crystal, symmetry, measured, theory, remark, result
LiMnSb, P4/nmm, -, r2SCAN+rVV10, -, largest atomic moment 4.21 μB; magnetisation 0.00 T; lead of parallel spins over the best other order -305 meV per magnetic atom
BaMn2UO6, Fm-3m, -, r2SCAN+U, the magnetic order is undecided, largest atomic moment 4.93 μB; magnetisation 0.65 T; size of the spin polarisation at Fermi level 33 %; lead of parallel spins over the best other order 1 meV per magnetic atom
Li3Mn2Fe3O8, R-3m, -, r2SCAN+U, -, largest atomic moment 4.06 μB; magnetisation 0.38 T; size of the spin polarisation at Fermi level 100 %; lead of parallel spins over the best other order -22 meV per magnetic atom
CrVO4-type TiPO4, Cmcm, -, r2SCAN+rVV10, -, largest atomic moment 0.65 μB; magnetisation 0.00 T
Th2UPdPt6, I4/mmm, -, r2SCAN+rVV10, -, largest atomic moment 1.81 μB; magnetisation 0.00 T; size of the spin polarisation at Fermi level 0.0 %; lead of parallel spins over the best other order -47 meV per magnetic atom
BaSr3FeO5, Cmcm, -, r2SCAN+U, -, largest atomic moment 3.32 μB; magnetisation 0.00 T; lead of parallel spins over the best other order -67 meV per magnetic atom
Na2RhAs, Cmcm, -, r2SCAN, -, largest atomic moment 0.97 μB; magnetisation 0.20 T; size of the spin polarisation at Fermi level 31 %; lead of parallel spins over the best other order 0.0 meV per magnetic atom
Lu2Mn3RuSi4, C2/m, -, r2SCAN, -, largest atomic moment 3.22 μB; magnetisation 0.02 T; size of the spin polarisation at Fermi level 2 %; lead of parallel spins over the best other order -32 meV per magnetic atom
Yb3VO5, P4/ncc, -, r2SCAN+U, -, largest atomic moment 1.43 μB; magnetisation 0.09 T; size of the spin polarisation at Fermi level 100 %; lead of parallel spins over the best other order 11 meV per magnetic atom
BaMn4As3, P4/mmm, -, r2SCAN, -, largest atomic moment 3.85 μB; magnetisation 0.00 T; size of the spin polarisation at Fermi level 0.0 %; lead of parallel spins over the best other order -303.4 meV per magnetic atom
Ni2MnTeO6, R3, -, r2SCAN+U, -, largest atomic moment 4.16 μB; magnetisation 0.00 T; lead of parallel spins over the best other order -20.8 meV per magnetic atom
HgCr2S4, Fd-3m, "ordered moment 2.7 μB (for Cr, 1.5 K, neutron powder diffraction)", r2SCAN, -, largest atomic moment 2.80 μB
V4Cr2C3H3, C2/m, -, r2SCAN, -, largest atomic moment 1.42 μB; magnetisation 0.00 T; size of the spin polarisation at Fermi level 0.0 %; lead of parallel spins over the best other order -7 meV per magnetic atom
K2PdRhF6, I4/m, -, r2SCAN, the magnetic order is undecided, largest atomic moment 0.76 μB; magnetisation 0.08 T; lead of parallel spins over the best other order 0.0 meV per magnetic atom
Mn4SiSe2, I4/mmm, -, r2SCAN, -, largest atomic moment 3.96 μB; magnetisation 0.00 T; lead of parallel spins over the best other order -344 meV per magnetic atom
Eu2Ir2GaSn3, Cm, -, LDA, -, largest atomic moment 6.64 μB; magnetisation 0.95 T; size of the spin polarisation at Fermi level 52 %; lead of parallel spins over the best other order 2 meV per magnetic atom
CoVO3, Pna21, -, r2SCAN, the magnetic order is undecided, largest atomic moment 2.53 μB
Ti6CoPb2, P-62m, -, r2SCAN, -, largest atomic moment 0.87 μB; magnetisation 0.00 T; size of the spin polarisation at Fermi level 0.0 %; lead of parallel spins over the best other order -32 meV per magnetic atom
KBaCo4P4, Cmmm, -, r2SCAN, the magnetic order is undecided, largest atomic moment 0.39 μB; magnetisation 0.09 T; size of the spin polarisation at Fermi level 45 %; lead of parallel spins over the best other order 1 meV per magnetic atom
Co3Sn2Ge, P6/mmm, -, r2SCAN, -, largest atomic moment 1.15 μB; magnetisation 0.00 T; size of the spin polarisation at Fermi level 0.0 %; lead of parallel spins over the best other order -63.1 meV per magnetic atom
CdFeMo2O8, P2, -, r2SCAN, -, largest atomic moment 3.48 μB; magnetisation 0.00 T
EuAuSb, P63/mmc, "saturation moment per atom 2.28 μB (single crystal, in a saturating field, along c, Isothermal magnetization at 2 K)", r2SCAN, -, largest atomic moment 6.90 μB; magnetisation 1.01 T; size of the spin polarisation at Fermi level 79 %; lead of parallel spins over the best other order 5 meV per magnetic atom
Na2EuScO4, Cm, -, r2SCAN, -, largest atomic moment 5.95 μB; magnetisation 0.68 T; lead of parallel spins over the best other order 3 meV per magnetic atom
MgFeO2, I41/amd, -, PBE+U, -, largest atomic moment 3.36 μB; magnetisation 0.00 T; lead of parallel spins over the best other order -23 meV per magnetic atom
beta-NaMnO2, -, NaMnO2 (C2/m): ordered moment 2.92 μB (for Mn), r2SCAN+U, -, largest atomic moment 3.31 μB; magnetisation 0.00 T; lead of parallel spins over the best other order -75 meV per magnetic atom
Zr8FeIr3, C222, -, r2SCAN, -, largest atomic moment 1.74 μB; magnetisation 0.00 T; size of the spin polarisation at Fermi level 0.0 %; lead of parallel spins over the best other order -19 meV per magnetic atom
MnNi2Pd, P4/mmm, -, r2SCAN+rVV10, -, largest atomic moment 3.77 μB; magnetisation 1.29 T; size of the spin polarisation at Fermi level 39 %; lead of parallel spins over the best other order 111 meV per magnetic atom
Mn2Pd3Ag15, R-3m, -, r2SCAN, -, largest atomic moment 4.07 μB; magnetisation 0.00 T; size of the spin polarisation at Fermi level 0.0 %; lead of parallel spins over the best other order -105 meV per magnetic atom
Pb2Mn3(HPO4)2(PO4)2, P21/c, -, r2SCAN, -, largest atomic moment 4.24 μB; magnetisation 0.00 T; lead of parallel spins over the best other order -5 meV per magnetic atom
FeAsO4, I-4, "FeAsO4 (P21/c): ordered moment 4.01 μB (for Fe, 4.2 K, time-of-flight neutron powder diffraction)", PBE, -, largest atomic moment 3.57 μB; magnetisation 0.00 T; lead of parallel spins over the best other order -43.1 meV per magnetic atom
La2FeSb4, P-4m2, -, r2SCAN, -, largest atomic moment 2.84 μB; magnetisation 0.00 T; size of the spin polarisation at Fermi level 0.0 %; lead of parallel spins over the best other order -173 meV per magnetic atom
V2O3F, P21, -, r2SCAN+U, -, largest atomic moment 1.32 μB; magnetisation 0.56 T; size of the spin polarisation at Fermi level 100 %; lead of parallel spins over the best other order 17 meV per magnetic atom